Experimental results

Experiment gives SrMnO3 (Pm-3m, Z = 1, room-temperature powder XRD) a unit cell volume of 55.13 Å³. Experiment gives FeGa3 (tP16, P42/mnm, Z = 4) a unit cell volume of 257.2 Å³. Experiment gives Ge3Ru2 (Pbcn, 40 atoms per cell, diffraction) a unit cell volume of 587.2 Å³. Experiment gives Na2GeO3 (Cmc21, 24 atoms per cell, diffraction) a unit cell volume of 330.8 Å³. Experiment gives CsPbCl3 (orthorhombic perovskite (GdFeO3-type), Pnma, Z = 4, 300 K, Pnma setting, powder XRD) a unit cell volume of 701.4 Å³. Experiment gives TbCoSi2 (Cmcm, Z = 4, diffraction) a unit cell volume of 260.3 Å³. Experiments find that CsFeP2O7 (P21/c, 44 atoms per cell, 293 K, diffraction) has a unit cell volume of 620.2 Å³. Experiments find that Ba7B4Se13 (C2/c, Z = 4, diffraction) has a unit cell volume of 2765 Å³. Experiments find that Sr3Li2 (P42/mnm, Z = 4, 293 K, diffraction) has a unit cell volume of 844.2 Å³. Experiments find that LuNiBi (F-43m, Z = 4, polycrystal, powder X-ray diffraction) has a unit cell volume of 254.2 Å³. Experiment gives (NH4)2NaGaF6 (Fm-3m, 72 atoms per cell, X-ray diffraction) a unit cell volume of 603.4 Å³. Experiment gives AgLi (β, cP2, Pm-3m, 2 atoms per cell) a unit cell volume of 31.86 Å³. Experiments find that Fe2Mo (P63/mmc, 12 atoms per cell, powder) has a unit cell volume of 150.4 Å³. Experiment gives Na2SrGeS4 (R3c, hexagonal axes, 144 atoms per cell, 296 K, diffraction) a unit cell volume of 3334 Å³. Experiments find that BaCu8P4 (I4/m, 26 atoms per cell) has a unit cell volume of 402.8 Å³. Experiments find that CuBr (γ, F-43m, 8 atoms per cell, 298 K) has a unit cell volume of 184.2 Å³. Experiments find that La3Pd4Ge4 (Immm, Z = 2) has a unit cell volume of 462.7 Å³. Experiment gives LiZr2P3O12 (P21/c, 72 atoms per cell, diffraction) a unit cell volume of 975.4 Å³. Experiments find that Rb2TeBr6 (Fm-3m, 36 atoms per cell, synchrotron powder X-ray diffraction) has a unit cell volume of 1251 Å³. Experiment gives PrCuO2 (R-3m, hexagonal axes, Z = 3, diffraction) a unit cell volume of 208.1 Å³. Experiment gives C6H13O5N15 (P-1, 78 atoms per cell, 140 K, diffraction) a unit cell volume of 717.9 Å³. Experiment gives B5H4CF2 (Pbcn, Z = 8, 153 K, diffraction) a unit cell volume of 950.6 Å³. Experiment gives GaLi3N2 (E9d, Ia-3, Z = 16) a unit cell volume of 887.5 Å³. Experiment gives RbLaTa2O7 (P4/mmm, 11 atoms per cell, powder X-ray diffraction) a unit cell volume of 167.5 Å³.